{"compound": "amorphous Er0.5Si0.5O1.07N0.46 on GaN", "method": "DFT (r2SCAN)", "remark": "a learned potential made the glass", "insulator density [g/cm³]": 6.005, "insulator's optical permittivity": 3.519}
{"compound": "I4/mcm V5Si3(110) on I41/amd TbVO4(100)", "method": "r2SCAN+rVV10 with HSE06 band edges", "remark": "this method failed a lab check: a barrier's change between two metals on one substrate; 4f levels left out", "electron barrier [eV]": 0.40, "hole barrier [eV]": 4.05}
{"compound": "Ba2CaC6O6N6", "space_group": "R-3", "system": "N vacancy", "method": "r2SCAN with HSE06 band edges", "remark": "further charges may be stable", "transition level above valence band (+1/0) [eV]": 3.11, "transition level below conduction band (+1/0) [eV]": 2.92, "transition level above valence band (0/-1) [eV]": 4.32, "transition level below conduction band (0/-1) [eV]": 1.71}
{"compound": "Rb2RhCo2S4", "space_group": "#69", "method": "DFT (r2SCAN)", "energy of formation [eV per atom]": -0.86}
{"compound": "MgSn2O3(001)", "space_group": "#62", "system": "O termination above Sn, from the bulk band edges", "method": "hybrid DFT (HSE06)", "surface ionization energy [eV]": 5.03}
{"compound": "non-crystalline GeTeS (atomic ratio Ge:Te:S = 9:71:20)", "method": "r2SCAN+rVV10", "remark": "a learned potential made the glass; the alloy has partly unmixed; this method failed its lab check; its conductivities tend to be low", "Allen-Feldman thermal conductivity (600 K) [W/(m K)]": 0.141}
{"compound": "BaV2MoO8", "space_group": "C2/m", "method": "r2SCAN+U", "energy above hull [meV/atom]": 25, "density [g/cm³]": 3.98}
{"compound": "Ca2CdI6", "space_group": "#12", "system": "free-standing 2D crystal, 3L", "method": "rVV10", "cleavage energy [J/m²]": 0.26}
{"compound": "Ir2HfSi", "space_group": "#63", "method": "DFT (r2SCAN)", "reflectance (450 nm) [%]": 47, "reflectance (550 nm) [%]": 50, "reflectance (633 nm) [%]": 44, "reflectance (650 nm) [%]": 44}
{"compound": "non-crystalline GeO2", "system": "S at the O position (S_O), site-averaged, E_F at the VBM, relative to orthorhombic S8 and O2 molecules", "method": "DFT (r2SCAN)", "remark": "the same calculation in HSE06 failed its lab check; a learned potential made the glass", "formation energy (charge +2) [eV]": 1.01, "formation energy (charge +1) [eV]": 2.18, "formation energy (charge 0) [eV]": 2.59, "formation energy (charge -1) [eV]": 7.37}
{"compound": "KAg2NpCl8", "space_group": "P-1", "method": "r2SCAN+rVV10", "nearest neighbours (Ag–Cl) [Å]": 2.48, "nearest neighbours (Np–Cl) [Å]": 2.59, "nearest neighbours (K–Cl) [Å]": 3.14}
{"compound": "HgZnBr4", "space_group": "I41/a", "method": "hybrid DFT (HSE06)", "theoretical band gap [eV]": 3.04}
{"compound": "Pm-3n V3Ge (100) deposited on P3121 germanium dioxide (10-11)", "method": "r2SCAN+rVV10", "remark": "this method failed a lab check: work of separation", "work of separation [J/m²]": 2.68}
{"compound": "C11H9CuIN3O", "space_group": "P-1", "system": "electrons", "method": "HSE06 with spin–orbit coupling", "Seebeck coefficient at 900 K (doping 1e+18 per cm³) [μV/K]": -726, "Seebeck coefficient at 900 K (doping 1e+19 per cm³) [μV/K]": -527, "Seebeck coefficient at 900 K (doping 1e+20 per cm³) [μV/K]": -329, "Seebeck coefficient at 900 K (doping 1e+21 per cm³) [μV/K]": -126}
{"compound": "tetragonal SrSnO3", "space_group": "#140", "system": "Sn self-interstitial (Sn_i), at the defect's most favorable μ limit", "method": "r2SCAN with HSE06 band edges", "remark": "further charges may be stable", "formation energy with Fermi level in mid gap [eV]": 3.93}
{"compound": "EuAg2SiS4", "space_group": "I222", "method": "DFT (r2SCAN)", "field gradient Vzz (Ag) [×10²¹ V/m²]": 12.0, "field gradient's asymmetry (Ag)": 0.80, "field gradient Vzz (Eu) [×10²¹ V/m²]": -8.68, "field gradient's asymmetry (Eu)": 0.07, "quadrupole coupling size (Eu) [MHz]": 190, "highest NQR line (Eu) [MHz]": 56.8}
{"compound": "R-3m boron (10-11) deposited on Cmc21 disilicon dinitride oxide (010)", "method": "r2SCAN+rVV10", "work of separation [J/m²]": 4.24, "shortest distance across [Å]": 1.46}
{"compound": "HfZn5", "space_group": "P-62m", "method": "DFT (r2SCAN)", "mean Bader charge (Hf) [e]": 1.45, "mean Bader charge (Zn) [e]": -0.29}
{"compound": "Ti2MnIr", "space_group": "#225", "method": "DFT (r2SCAN)", "remark": "metallic, and in good metals electrons carry most of the heat", "bulk over shear modulus": 1.99, "longitudinal sound speed [km/s]": 6.09, "transverse sound speed [km/s]": 3.34, "mean sound speed [km/s]": 3.72, "Debye temperature [K]": 461, "minimum lattice thermal conductivity [W/(m K)]": 1.2}
{"compound": "tetragonal Ta", "space_group": "#136", "measured": "Ta (P-421m): volume = 18.41 Å³/atom (diffraction)", "method": "DFT (r2SCAN)", "volume [Å³ per atom]": 18.4}
{"compound": "P21/m HfS3(001) on F-43m TiPtSn(110)", "method": "r2SCAN+rVV10 with HSE06 band edges", "valence offset (film less substrate) [eV]": -0.984, "conduction offset (film less substrate) [eV]": -0.252}
{"compound": "Li2CaHgCl6", "space_group": "#146", "method": "DFT (r2SCAN)", "theoretical band gap [eV]": 3.32}
{"compound": "Rh3Pb2Se2", "space_group": "#166", "method": "DFT (r2SCAN)", "nearest neighbours (Rh–Se) [Å]": 2.43, "nearest neighbours (Rh–Pb) [Å]": 2.88}
{"compound": "K2LiVBr6", "space_group": "#12", "method": "r2SCAN+U+rVV10", "mean spins with what they induce (V) [μB]": 2}
{"compound": "Ti4MoPd3", "space_group": "#123", "method": "DFT (r2SCAN)", "energy of formation [eV per atom]": -0.45}
{"compound": "In4Te3", "space_group": "#58", "method": "r2SCAN with spin–orbit coupling", "remark": "The undoped crystal's own electrons and holes change the coefficient by 10 μV/K or more up to 10¹⁸ per cm³ at 600 K and up to 10¹⁹ at 900 K, and the second set's often at heavier doping and lower temperature too. Those values, of which some even have their sign reversed, hang on the gap, and on giving electrons and holes the same relaxation time. r2SCAN usually makes a gap too narrow. HSE06 gives these bands a gap of 0.44 eV", "undoped Seebeck coefficient (c, 300 K) [μV/K]": -244, "undoped Seebeck coefficient (c, 600 K) [μV/K]": -74, "undoped Seebeck coefficient (c, 900 K) [μV/K]": -24}
{"compound": "TiV2Ir", "space_group": "#216", "method": "DFT (r2SCAN)", "absorption of a small sphere in water (400 to 700 nm) [μm²/μm³]": 9.8, "absorption of a small sphere in water (700 to 1350 nm) [μm²/μm³]": 3.6}
{"compound": "R-3c tellurium trioxide (10-11) deposited on Fm-3m lead sulfide (100)", "method": "r2SCAN+rVV10", "work of separation [J/m²]": 1.61, "shortest distance across [Å]": 1.58, "interface dipole [eV]": 3.45}
{"compound": "V2Si2O7", "space_group": "P-1", "method": "r2SCAN+U", "remark": "without scattering by spins", "lattice thermal conductivity along a at 300 K by the Boltzmann equation in r2SCAN+U [W/(m K)]": 7.44, "lattice thermal conductivity along b at 300 K by the Boltzmann equation in r2SCAN+U [W/(m K)]": 7.31, "lattice thermal conductivity along c at 300 K by the Boltzmann equation in r2SCAN+U [W/(m K)]": 7.45, "lattice thermal conductivity in its best direction at 300 K by the Boltzmann equation in r2SCAN+U [W/(m K)]": 7.51, "mean lattice thermal conductivity with one isotope of each element at 300 K by the Boltzmann equation in r2SCAN+U [W/(m K)]": 7.41}
{"compound": "Sr3AlP3", "space_group": "Pnma", "system": "at 600 K", "method": "r2SCAN+rVV10", "frequency below which heat is carried (50%) [cm-1]": 50, "frequency below which heat is carried (90%) [cm-1]": 154}
{"compound": "AlSiO3", "space_group": "P-31m", "method": "hybrid DFT (HSE06)", "volume [Å³ per atom]": 10.7}
{"compound": "non-crystalline Hf–Sc–Al–O–N (24.2 at.% Hf, 10.6 at.% Sc, 3 at.% Al, 48.5 at.% O and 13.7 at.% N)", "method": "r2SCAN+rVV10", "remark": "a learned potential made the glass", "harmonic heat capacity (500 K) [J/(g K)]": 0.379, "harmonic heat capacity (600 K) [J/(g K)]": 0.392}